Simulation summary

* portlandite (Ca(OH)2): AM05 G_iso 18.3 GPa, polycrystalline elastic modulus E 45.8 GPa, polycrystalline Poisson's ratio ν 0.247, C11 102 GPa, C12 30.6 GPa, C13 6.0 GPa [lab value: shear modulus 20.9 GPa (single crystal, Brillouin scattering), Young's modulus 51.4 GPa (single crystal, Brillouin scattering), Poisson's ratio 0.23 (single crystal, Brillouin scattering), C11 102 GPa (portlandite, single crystal, Brillouin spectroscopy), C12 32.1 GPa (single crystal, Brillouin scattering), C13 8.9 GPa (single crystal, Brillouin scattering)]
* a-ZrO1.45N0.36/InGaSb2: r2SCAN with hybrid band edges (remark: a learned potential made the glass; this method failed its lab check) electron tunneling barrier 2.057 eV, hole tunneling barrier 1.962 eV
* MgCN2 [R-3m], interstitial Mg: r2SCAN with HSE06 band edges luminescence band width at 300 K for capture of an electron by the defect with charge +2 0.81 eV
* monoclinic Sc6GeAs2Se3 [C2/m]: r²SCAN unscreened plasma energy of the conduction electrons 4.04 eV, minimum unscreened plasma energy over polarizations 3.83 eV, lowest plasmon energy 17.82 eV, solar absorptance αs (opaque) 61 %, visible light transmission (VLT) through a 10 nm film 41 %, hyperbolic window width 0.00 eV
* monoclinic NdDy3S6 [P2_1/m]: HSE06 (remark: 4f levels left out) calculated direct gap Eg^dir 1.81 eV
* Hf2Si [I4/mcm]: PET-OMat-S (machine-learned potential) lowest optical-branch frequency at the BZ center (negative for an imaginary mode) 97.51 cm^-1
* trigonal CsP3O8 [P-3]: r²SCAN formation energy -2.25 eV/atom
* MoO3/WSe2 heterobilayer: HSE06 with r2SCAN's spin-orbit shift (remark: unreliable, as it has next to no gap) calculated energy gap of WSe2 1.720 eV, calculated energy gap of MoO3 3.037 eV
* trigonal Sn3S2Se4 [P-3m1]: HSE06+D3(BJ) lowest optical-branch frequency at the BZ center (negative for an imaginary mode) 23.99 cm^-1
* monoclinic Sr6CuRu2O12 [C2/m]: r²SCAN formation energy -2.32 eV/atom
* trigonal ScFeOs2Al2 [P-3m1]: r²SCAN volume per atom 14.4 Å^3/atom
* InSb3 [P4/nmm]: r2SCAN+rVV10 unscreened plasma energy of the conduction electrons 5.68 eV, minimum unscreened plasma energy over polarizations 2.14 eV, lowest plasmon energy 14.36 eV, plasmonic FOM (−Re ε/Im ε) at 633 nm 0.26, solar absorptance αs (opaque) 30 %, visible light transmission (VLT) through a 10 nm film 15 %
* monoclinic MnTiO4 [P2_1/c]: r2SCAN+U and HSE06 frequency ω of the strongest infrared-active mode 372 cm^-1, intensity of the strongest IR band 1933 km/mol, total IR intensity 11873 km/mol, highest polar longitudinal optical phonon frequency 809 cm^-1
* orthorhombic Co2CuSnGe [Pmma]: r²SCAN 5p-projected electron count per Sn site in the occupied bands 2.8, mean energy of the filled tin 5p states measured from the Fermi level -4.10 eV, 4s-projected electron count per Ge site in the occupied bands 1.5, mean energy of the filled germanium 4s states measured from the Fermi level -9.34 eV, 4p-projected electron count per Ge site in the occupied bands 3.0, mean energy of the filled germanium 4p states measured from the Fermi level -4.11 eV
* ZrTiS4 [P2/m], +3% biaxial strain in the (100) plane, other dimensions held: rev-vdW-DF2 E(ε) − E(0) 18.31 meV per atom, mean in-plane stress (negative in compression) 4.462 GPa
* C4N5S3Cl3 [P21/m]: r2SCAN+rVV10 hole eff. mass (17° from [101]) 1.4 m_0, hole eff. mass (b direction) 1.4 m_0, hole eff. mass (12° from [10−1]) 7.1 m_0